Calculated properties

HSE06 with spin–orbit coupling predicts that positive charge carriers (holes) in indium tantalate in Cmmm has a highest power factor over relaxation time (with a coefficient of at least 100 microvolt per K, 300 K) of 5.6 ×10¹⁰ W/(m K² s). PET-OMat-S (machine-learned potential) predicts that Ag2In2Se3S in Pm has a bulk modulus of 39 GPa. r²SCAN predicts that MoPd6Pt2 in C2/m has a field gradient Vzz (Mo) of 2.69 ×10²¹ V/m², a field gradient's asymmetry (Mo) of 0.74, a quadrupole coupling size (Mo) of 1.43 MHz and a highest NQR line (Mo) of 0.396 MHz. r²SCAN predicts that La3As2Cl (1 0 3) in Immm has a work function of 2.57 eV. HSE gives ordered CdS0.5Se0.5 in P3m1 a theoretical band gap of 1.45 eV. r²SCAN+rVV10 predicts that Na4ZrSe4 in P42/nmc has a flatness of the equilibrium shape of 1. r²SCAN+U predicts that Sr2CoFeO6 in Cmmm has an electrons per atom (filled shells, Co 3d) of 6.8, a band centre from the Fermi level (filled shells, Co 3d) of -5.07 eV, an electrons per atom (filled shells, Fe 3d) of 5.6, a band centre from the Fermi level (filled shells, Fe 3d) of -5.88 eV, an electrons per atom (filled shells, O 2p) of 5.1 and a band centre from the Fermi level (filled shells, O 2p) of -2.53 eV. r²SCAN predicts that RbAlSiO4 in Pna21 has a mean electron mass of 0.47 m_e. r²SCAN predicts that the (0001) surface of EuCo2Al9 in P6/mmm (ending in 6 Al over EuCo2Al3) has a work function of 4.55 eV. r²SCAN with HSE06 band edges gives the point defect V_Tb in Tb3CuSiSe7 in P63 (in the growth regime where the defect forms most readily) (remark: further charges may be stable) a formation energy with Fermi level at valence band top (charge +1) of 1.81 eV, a formation energy with Fermi level at valence band top (charge -1) of 2.63 eV, a formation energy with Fermi level at valence band top (charge -2) of 3.09 eV and a formation energy with Fermi level at valence band top (charge -3) of 4.14 eV. PBEsol+DMFT gives Pt2FePd in Imm2 (on the lattice of Pt2FeCo) a largest lasting moment of a d shell in the paramagnet of 2.637 μB and a largest instantaneous moment of a d shell of 2.836 μB. r²SCAN+rVV10 gives K2OsBr4Cl2 in C2/m an energy above hull of 0.0 meV/atom, a cohesive energy of 3.31 eV/atom, a density of 4.32 g/cm³ and a formation energy with spin-orbit coupling of -1.203 eV/atom. r²SCAN gives Fe3Co3Ga2 (1 0 0) in Pmmm a surface energy of 2.15 J/m2. vdW-DF3-opt1 predicts that B19 TiPt in Pmma (+4.5% uniaxial strain along [001]) has a theoretical band gap of 0.00 eV. r²SCAN predicts that Hf4FeCoP2 in Pm has an elastic constant (C44) of 122 GPa, an elastic constant (C55) of 88.9 GPa, an elastic constant (C66) of 115 GPa, an elastic constant (C15) of -10.3 GPa, an elastic constant (C25) of 6.3 GPa and an elastic constant (C35) of -12.3 GPa. r²SCAN predicts that CaYGa2 in Amm2 has a resistivity times mean free path along worst axis of 115 ×10⁻¹⁶ Ω m². r²SCAN predicts that Ba6Au5Sb in Immm has a states at the Fermi level of 0.74 per eV per atom. HSE06+D3(BJ) predicts that C20H14N2S6 in P21/c (P = 4.5 GPa) has a volume of 9.6 Å³/atom. In experiments on C20H14N2S6 (P21/c) at ambient pressure, the volume is 12.11 Å³/atom (271 K, diffraction). r²SCAN+U predicts that ilmenite sodium bismuthate in R-3 has a theoretical band gap of 1.72 eV. In experiments on it, the band gap is 2.53 eV. r²SCAN predicts that HfTi2Ir2In3 in Amm2 has a plasma frequency of 2.04 eV, a rms Fermi velocity of 3.54 ×10⁵ m/s, a resistivity times mean free path of 44.2 ×10⁻¹⁶ Ω m², a lowest plasma frequency of 1.56 eV, a highest plasma frequency of 2.76 eV and a resistivity times mean free path along best axis of 27.1 ×10⁻¹⁶ Ω m². r²SCAN predicts that the (001) surface of Sc2Rh2Ga3 in C2/m (ending in Ga over Sc) has a work function of 4.15 eV. MS1 predicts that the neutral point defect V_N (site 4 of 8) in ordered Sc0.125Ga0.125Al0.75N in Pm (vs. pure elements, 32 atoms/cell) (remark: doubtful: it includes the strain energy of another functional's geometry) has a defect formation energy of 4.40 eV. HSE gives TaNbB4 in P6/mmm (1 + 1 superlattice) a bulk modulus of 317 GPa. GGA-PBEsol predicts that LiNbIrIn in F-43m has a lowest optical phonon at the zone centre (negative if imaginary) of 171.0 cm⁻¹ and a birefringence (extraordinary less ordinary index) of 0.000. r²SCAN+rVV10 predicts that scandium(III) telluride (1 0 -1) in C2/m (Sc2Te3 termination above Sc2Te3) has an outer atoms move out from slab middle (Sc) of -0.18 Å. r²SCAN predicts that LiCe2AgO2Te2 in P-4m2 has a mean Bader basin volume (Li) of 3.8 Å³, a mean Bader basin volume (Ag) of 23.6 Å³, a mean Bader basin volume (Ce) of 19.7 Å³, a mean Bader basin volume (O) of 13.5 Å³ and a mean Bader basin volume (Te) of 39.3 Å³. HSE06 with spin–orbit coupling predicts that CB electrons in scandium tantalate in C2/c has a Seebeck coefficient at 900 K (doping 1e+18 per cm³) of -779 μV/K, a Seebeck coefficient at 900 K (doping 1e+19 per cm³) of -581 μV/K, a Seebeck coefficient at 900 K (doping 1e+20 per cm³) of -384 μV/K and a Seebeck coefficient at 900 K (doping 1e+21 per cm³) of -196 μV/K. r²SCAN+rVV10 predicts that the 3C-Ag(111)/M'-type GdTaO4(010) interface (remark: this method failed a lab check: work of separation) has a work of separation of 0.578 J/m². r²SCAN+U+rVV10 predicts that CsTlNiBr4 in P21/m has a theoretical band gap of 2.15 eV. HSE gives GeSbTe3 in P21/m (P = 1 GPa) (remark: doubtful) a density of states within about 0.2 eV of the Fermi level of 0.468 states/eV per atom. r²SCAN gives Eu2NiRhIn4 in Amm2 a states at the Fermi level per eV per atom of its element (Eu 5d) of 0.40, a states at the Fermi level per eV per atom of its element (Eu 4f) of 1.00, a states at the Fermi level per eV per atom of its element (Ni 3d) of 0.42, a states at the Fermi level per eV per atom of its element (Rh 4d) of 0.50, a states at the Fermi level per eV per atom of its element (In 5s) of 0.050 and a states at the Fermi level per eV per atom of its element (In 5p) of 0.39. GGA-PBEsol gives Ca2AgAs in Fm-3m a volume of 23.2 Å³/atom.